Calculated properties

tetragonal PbSiGe6 (I-4) ((001) biaxial strain, ε = +3%) was studied in r²SCAN, where its wavenumber of the lowest-lying optical phonon at the Brillouin zone centre (negative if imaginary) equals 65.18 cm⁻¹.
orthorhombic ZnSbP (I212121) was studied in MACE-MPA-0 (machine-learned potential), where its wavenumber of the lowest-lying optical phonon at the Brillouin zone centre (negative if imaginary) equals 45.58 cm⁻¹.
Within r²SCAN, macedonite (PbTiO3) ((110) biaxial strain, ε = -1%) is found to have a wavenumber of the lowest-lying optical phonon at the Brillouin zone centre (negative if imaginary) of 97.43 cm⁻¹, a direction-averaged lattice contribution to the thermal conductivity at 300 K of 5.954 W/(m·K), a κL (⊥ c, 300 K) of 6.773 W/(m·K), a c-axis lattice thermal conductivity at 300 K of 4.315 W/(m·K) and an orientation-averaged phonon thermal conductivity at 300 K for isotopically pure material of 5.968 W/(m·K). Experiment gives unstrained PbTiO3 (P4mm) a thermal conductivity of 2 W/(m K) (single crystal) and a thermal conductivity of 5.03 W/(m K) (300 K).
trigonal ZrSn2S3Se3 (P3m1) (uniaxial strain ε = +0.75% along [11-20]) was studied in r²SCAN+D3(BJ), where its wavenumber of the lowest-lying optical phonon at the Brillouin zone centre (negative if imaginary) equals 20.48 cm⁻¹.
hexagonal HfNi6Ge (P-6m2) was studied in MACE-MPA-0 (machine-learned potential), where its wavenumber of the lowest-lying optical phonon at the Brillouin zone centre (negative if imaginary) equals 84.82 cm⁻¹.
tetragonal BeCd4Se5 (I-4) was studied in PET-OMat-S+D3(BJ) (machine-learned potential), where its wavenumber of the lowest-lying optical phonon at the Brillouin zone centre (negative if imaginary) equals 49.31 cm⁻¹, its direction-averaged lattice contribution to the thermal conductivity at 300 K equals 3.836 W/(m·K), its κL (⊥ c, 300 K) equals 3.891 W/(m·K), its c-axis lattice thermal conductivity at 300 K equals 3.724 W/(m·K) and its orientation-averaged phonon thermal conductivity at 300 K for isotopically pure material equals 3.901 W/(m·K).
rhombohedral Sn3SeS5 (R3) was studied in rVV10, where its wavenumber of the lowest-lying optical phonon at the Brillouin zone centre (negative if imaginary) equals 64.46 cm⁻¹.
Within PET-MAD-S 1.6 (machine-learned potential), hexagonal NbSe (P63/mmc) (with the lattice vectors of NbS) is found to have a wavenumber of the lowest-lying optical phonon at the Brillouin zone centre (negative if imaginary) of 177.9 cm⁻¹.
monoclinic SnO2 (C2/m) was studied in r²SCAN, where its wavenumber of the lowest-lying optical phonon at the Brillouin zone centre (negative if imaginary) equals 128.8 cm⁻¹, its ⟨ε∞⟩ equals 3.651 and its zero-frequency electronic refractive index (directional average) equals 1.911. When SnO2 (P42/mnm) is measured, the electronic permittivity is 4.1 (approximate value). When SnO2 (rutile, P42/mnm) is measured, the refractive index is 2.006.
rhombohedral In7P2As3Sb2 (R3m) was studied in PET-OMat-S (machine-learned potential), where its wavenumber of the lowest-lying optical phonon at the Brillouin zone centre (negative if imaginary) equals 21.26 cm⁻¹.
tetragonal YScIn2N4 (P-42m) was studied in GGA-PBEsol, where its wavenumber of the lowest-lying optical phonon at the Brillouin zone centre (negative if imaginary) equals 112.5 cm⁻¹.
Within HSE12s, tetragonal Al2PtPd (P4/mmm) is found to have a wavenumber of the lowest-lying optical phonon at the Brillouin zone centre (negative if imaginary) of 70.40 cm⁻¹.
Within MACE-MPA-0 (machine-learned potential), monoclinic Sr2CdSn3 (Cm) is found to have a wavenumber of the lowest-lying optical phonon at the Brillouin zone centre (negative if imaginary) of 39.63 cm⁻¹.
rhombohedral RhAl3S6 (R-3) (uniaxial strain ε = +0.8% along [0001]) was studied in r²SCAN, where its wavenumber of the lowest-lying optical phonon at the Brillouin zone centre (negative if imaginary) equals 155.2 cm⁻¹, its ⟨ε∞⟩ equals 9.602 and its zero-frequency electronic refractive index (directional average) equals 3.099.
Within HSE06+D3, rhombohedral COTe (R3m) (under 2 GPa pressure) is found to have a wavenumber of the lowest-lying optical phonon at the Brillouin zone centre (negative if imaginary) of 101.0 cm⁻¹.
Within PET-OMat-S (machine-learned potential), orthorhombic Ca3NbN3 (Cmcm) is found to have a wavenumber of the lowest-lying optical phonon at the Brillouin zone centre (negative if imaginary) of 41.54 cm⁻¹, a direction-averaged lattice contribution to the thermal conductivity at 300 K of 5.921 W/(m·K) and an orientation-averaged phonon thermal conductivity at 300 K for isotopically pure material of 5.958 W/(m·K).
rhombohedral MgPbF6 (R-3) (with the lattice vectors of CdPbF6) was studied in GGA-PBEsol, where its wavenumber of the lowest-lying optical phonon at the Brillouin zone centre (negative if imaginary) equals 66.05 cm⁻¹, its ⟨ε∞⟩ equals 2.269, its zero-frequency electronic refractive index (directional average) equals 1.506 and its linear birefringence (e-ray index minus o-ray index) equals 0.016.
Within r²SCAN, rhombohedral Ca2HgO3 (R-3m) is found to have a wavenumber of the lowest-lying optical phonon at the Brillouin zone centre (negative if imaginary) of 97.17 cm⁻¹.
trigonal InAl2AsSb2 (P3m1) was studied in HSE, where its wavenumber of the lowest-lying optical phonon at the Brillouin zone centre (negative if imaginary) equals 41.08 cm⁻¹.
Within r²SCAN, Cu3Au-type PdCu3 (under 1.5 GPa pressure) is found to have a wavenumber of the lowest-lying optical phonon at the Brillouin zone centre (negative if imaginary) of 150.2 cm⁻¹.
orthorhombic KAgO2 (Pmmm) was studied in r²SCAN, where its wavenumber of the lowest-lying optical phonon at the Brillouin zone centre (negative if imaginary) equals 99.91 cm⁻¹.
Within GGA-PBEsol, GaPOS3 (P1) is found to have a wavenumber of the lowest-lying optical phonon at the Brillouin zone centre (negative if imaginary) of 88.46 cm⁻¹, a ⟨ε∞⟩ of 4.961 and a zero-frequency electronic refractive index (directional average) of 2.227.
Within PET-MAD-S 1.6 (machine-learned potential), orthorhombic ordered Hg0.5Zn0.5S (Pna21) ((001) biaxial strain, ε = +2%) is found to have a wavenumber of the lowest-lying optical phonon at the Brillouin zone centre (negative if imaginary) of 27.43 cm⁻¹.
Within PET-MAD-S 1.6 (machine-learned potential), monoclinic ordered Ba2CdSb1.5P0.5 (Cm) is found to have a wavenumber of the lowest-lying optical phonon at the Brillouin zone centre (negative if imaginary) of 42.20 cm⁻¹.